DFT results

Within r2SCAN+SOC, n-type conduction in orthorhombic AgZnPS4 (space group Pna2_1, #33) is found to have a thermoelectric power at 300 K and a carrier density of 1e+18 cm⁻³ of -577 μV/K, a thermoelectric power at 300 K and a carrier density of 1e+19 cm⁻³ of -380 μV/K, a thermoelectric power at 300 K and a carrier density of 1e+20 cm⁻³ of -196 μV/K and a thermoelectric power at 300 K and a carrier density of 1e+21 cm⁻³ of -67 μV/K.
Within DFT-r2SCAN, rhombohedral YPdCuZn (space group R3m, #160) is found to have an Y 4d PDOS at E_F (states/eV/Y atom) of 0.88, a Pd 4d PDOS at E_F (states/eV/Pd atom) of 0.15, a Cu 3d PDOS at E_F (states/eV/Cu atom) of 0.076 and a Zn 3d PDOS at E_F (states/eV/Zn atom) of 0.010.
Within DFT-r2SCAN, trigonal BaScV2O8 (space group P-3m1, #164) is found to have an electric field gradient (EFG) V_zz at barium nuclei of -15.7 ×10²¹ V/m², an asymmetry parameter of the electric field gradient at Ba of 0.00, a Ba quadrupolar coupling magnitude of 89.8 MHz, a frequency of the uppermost Ba NQR line of 44.9 MHz, an electric field gradient (EFG) V_zz at scandium nuclei of -2.78 ×10²¹ V/m² and an asymmetry parameter of the electric field gradient at Sc of 0.00.
monoclinic CdHgZn6Te8 (space group Cm, #8) (under uniaxial strain of +3% in the [010] direction) was studied in DFT-r2SCAN, where its hole eff. mass (directional harmonic avg.) equals 0.272 m0, its total energy per atom referenced to zero strain equals 4.436 meV/atom and its axial stress under uniaxial loading (tensile positive) equals 1.578 GPa.
Within DFT-r2SCAN, cubic HfMo7 (space group Im-3m, #229) is found to have a N(E_F) of 0.47 per eV per atom.
triclinic Sr4Nb3O10(PO4) (space group P1, #1) was studied in DFT-r2SCAN, where its hole eff. mass (a direction) equals 0.86 m0.
orthorhombic La3Ni8Zn3 (space group Immm, #71) was studied in DFT-r2SCAN, where its absorption cross section per unit volume of a small sphere in water from 400 to 700 nm equals 16 μm²/μm³ and its absorption cross section per unit volume of a small sphere in water from 700 to 1350 nm equals 4.8 μm²/μm³.
Within DFT-r2SCAN, monoclinic Mg2Sn5Se12 (space group P2/m, #10) is found to have a formation energy of -0.6 eV atom⁻¹.
Within DFT-HSE06, tetragonal Gd2BiO2 (space group I4/mmm, #139) is found to have a highest spin moment of any atom of 6.847 μB.
A substitutional P impurity at the Se site (3-fold site) in monoclinic RbTlCdSe2 (space group C2/m, #12) (1/12 substitution) was studied in DFT-r2SCAN, where its total magnetic moment per cell equals 1 μB and its highest spin moment of any atom equals 0.379 μB.
monoclinic tristrontium uranate (space group P2_1/c, #14) was studied in DFT-r2SCAN, where its second-order elastic constant C46 equals -5.2 GPa.
hexagonal Zr5Sn (space group P-62m, #189) was studied in DFT-r2SCAN, where its absorption cross section per unit volume of a small sphere in water from 400 to 700 nm equals 13 μm²/μm³ and its absorption cross section per unit volume of a small sphere in water from 700 to 1350 nm equals 3.8 μm²/μm³.
A missing Al atom in trigonal Ca3Al3NbSi2O14 (space group P321, #150) (Δμ at the growth limit of lowest defect ΔH_f) was studied in r2SCAN with HSE06 band edges (remark: further charges may be stable), where its formation energy (charge -3, Fermi level at VBM) equals 11.89 eV.
Within DFT-r2SCAN, K2WO4 (space group C2/m) is found to have a cell volume per atom of 18 A^3/atom. When it is measured, the volume is 18.36 Å³/atom (diffraction).
CaFeGe2O6 (space group C2/c) was studied in r2SCAN+U, where its electron effective mass equals 0.41 m0.
Within r2SCAN with HSE06 band edges, a substitutional Ga impurity at the Ge site in half-Heusler TiPtGe (Δμ at the growth limit of lowest defect ΔH_f) is found to have a defect formation energy E^f for a mid-gap Fermi level of -0.25 eV.